DFT results

Within GFN1-xTB (tight binding), nevskite (BiSe) [P-3m1, #164] (uniaxial strain ε = -0.75% along [1-100]) is found to have a volume of 27 Å³ per atom. As measured, unstrained BiSe (Fm-3m) has a volume of 26.87 Å³/atom (diffraction). Within r2SCAN, RhCu6Au2 [Amm2, #38] is found to have a volume of 13 Å³ per atom. YHPo [P-6m2, #187] was studied in r2SCAN, where its volume equals 21 Å³ per atom. Within r2SCAN, Al3BS6 [P21/c, #14] is found to have a volume of 23 Å³ per atom.